{"compound": "Cs3Ce2PuTe6", "space_group": "C2/m", "method": "r2SCAN+rVV10", "J_s [T]": 0.16}
{"compound": "ilmenite-type lithium tantalate", "space_group": "#148", "experiment": "LiTaO3 (R3c): refractive index = 2.18 (single crystal, at 630 nm, in the basal plane), refractive index = 2.18 (at 550 nm, along c, 300 K)", "method": "r2SCAN shifted to the HSE06 gap", "refractive index at 589 nm (E ⊥ c)": 2.07, "refractive index along the c axis at 589 nm": 1.88}
{"compound": "Sr3Au2In7", "space_group": "#12", "system": "(100) facet, 5.0 Å film", "method": "r²SCAN", "surface formation energy [J m⁻²]": 0.62}
{"compound": "Rb3DySc2Se6", "space_group": "#12", "method": "r2SCAN+rVV10", "mean Rb Bader volume [Å³]": 27.4, "mean Dy Bader volume [Å³]": 16.4, "mean Sc Bader volume [Å³]": 11.1, "mean Se Bader volume [Å³]": 36.0}
{"compound": "USn3", "space_group": "#123", "method": "LDA", "DOS near E_F (about ±0.4 eV) [states/eV per atom]": 1.633, "maximum atom-resolved spin moment [μ_B]": 1.589}
{"compound": "Hf5Si3 on Si(110), with segregated Sr", "method": "r2SCAN with HSE06 band edges", "remark": "this method failed its lab check", "barrier height Φ_Bn [eV]": 0.68, "barrier height Φ_Bp [eV]": 0.44}
{"compound": "Ba2Pt2GaSn3", "space_group": "#8", "method": "r²SCAN", "bulk modulus [GPa]": 59}
{"compound": "Y3SbTe2", "space_group": "#164", "method": "r2SCAN+rVV10", "DOS-weighted average of E − E_F over occupied Te 5s states [eV]": -12.92, "per-atom electron population of the occupied Te(5p) states": 4.5, "DOS-weighted average of E − E_F over occupied Te 5p states [eV]": -4.62}
{"compound": "Ni8Ge2Si", "space_group": "#71", "method": "r²SCAN", "abs. cross section per particle volume (small sphere in water, 400–700 nm) [μm²/μm³]": 22, "abs. cross section per particle volume (small sphere in water, 700–1350 nm) [μm²/μm³]": 4.0}
{"compound": "indium monotelluride", "space_group": "#187", "experiment": "InTe (I4/mcm): band gap = 0.22 eV (polycrystal, optical absorption)", "method": "GW (G0W0 from r2SCAN)", "calculated VBM–CBM gap [eV]": 1.26}
{"compound": "ZrSnS3Se", "space_group": "#8", "method": "r2SCAN+rVV10", "calculated VBM–CBM gap [eV]": 0.42}
{"compound": "Mg2CdO3", "space_group": "#9", "system": "negative charge carriers (e⁻)", "method": "HSE06 + SOC", "thermopower at 900 K for a doping level of 1e+18 cm⁻³ [μV/K]": -496, "thermopower at 900 K for a doping level of 1e+19 cm⁻³ [μV/K]": -301, "thermopower at 900 K for a doping level of 1e+20 cm⁻³ [μV/K]": -127}
{"compound": "La3Zn2Al9", "space_group": "#71", "method": "r²SCAN", "shear modulus G [GPa]": 53.7, "E-modulus [GPa]": 130, "Poisson's ratio": 0.21, "calculated density [g/cm³]": 4.53, "bulk modulus [GPa]": 73.9, "universal elastic anisotropy index": 0.29}
{"compound": "BaAs2", "space_group": "Pc", "system": "P on As's site, site 2a at 0.11 0.49 0.24, in the growth that favours it most", "method": "r2SCAN+rVV10 with HSE06 band edges", "midgap formation energy [eV]": 0.07}
{"compound": "Ni2GaSnAl", "space_group": "#8", "method": "PBEsol", "DOS near E_F (about ±0.4 eV) [states/eV per atom]": 0.256, "ΔE vs. P2/m order [meV atom⁻¹]": -12.85}
{"compound": "Au2InSbSe4", "space_group": "P1", "system": "at 300 K", "method": "r2SCAN+rVV10", "median phonon mean free path for heat conduction [nm]": 11, "median velocity of the phonons responsible for heat conduction [km/s]": 1.3, "median relaxation time of heat-carrying phonons [ps]": 7.9}
{"compound": "La2AgAu3In4", "space_group": "#115", "method": "r²SCAN", "D(E_F) [per eV per atom]": 0.54}
{"compound": "Mg2PdO4", "space_group": "#65", "method": "LDA", "lowest optical phonon frequency at Γ (imaginary shown as negative) [cm⁻¹]": 165.7}
{"compound": "C14H14Fe2O8Se", "space_group": "#2", "method": "r2SCAN+rVV10", "per-atom electron population of the occupied Fe(3d) states": 6.9, "occupied Fe 3d band center relative to the valence band maximum [eV]": -1.78, "per-atom electron population of the occupied H(1s) states": 0.6, "occupied H 1s band center relative to the valence band maximum [eV]": -5.16, "per-atom electron population of the occupied C(2p) states": 2.5, "occupied C 2p band center relative to the valence band maximum [eV]": -5.37}
{"compound": "Ba2RhPtN", "space_group": "P4/mmm", "method": "r2SCAN+rVV10", "L* value": 73, "colour parameter a*": -1, "CIE b*": 0.00, "CIELAB chroma": 1}
{"compound": "L12 DyAl3", "method": "r²SCAN", "dysprosium 5d density of states at the Fermi energy per eV per dysprosium atom": 0.42, "aluminum 3p density of states at the Fermi energy per eV per aluminum atom": 0.17}
{"compound": "ZnGaAlSe4", "space_group": "#82", "system": "at 600 K", "method": "r²SCAN", "cubic anharmonicity of the forces at classical thermal amplitudes as a percentage of the harmonic term": 25, "percentage contribution of four-phonon processes to the scattering of heat-carrying phonons": 14, "percentage of lattice thermal conductivity from wave-like tunnelling": 2}
{"compound": "SbAsSe3", "space_group": "#62", "system": "As_{i} defect", "method": "a hydrogen-like model (on r2SCAN+rVV10's band mass)", "remark": "a hydrogen-like estimate", "E_C − E_D (HSE06) [eV]": 0.00}
{"compound": "Ti4PtZn", "space_group": "#123", "method": "PBEsol", "lowest optical phonon frequency at Γ (imaginary shown as negative) [cm⁻¹]": 100.7, "300 K lattice-scattering resistivity in the basal plane [μΩ·cm]": 31.64, "phonon-limited resistivity along the c axis at 300 K [μΩ·cm]": 65.84, "EPC constant λ": 0.479, "300 K electron mean free path [nm]": 3.354}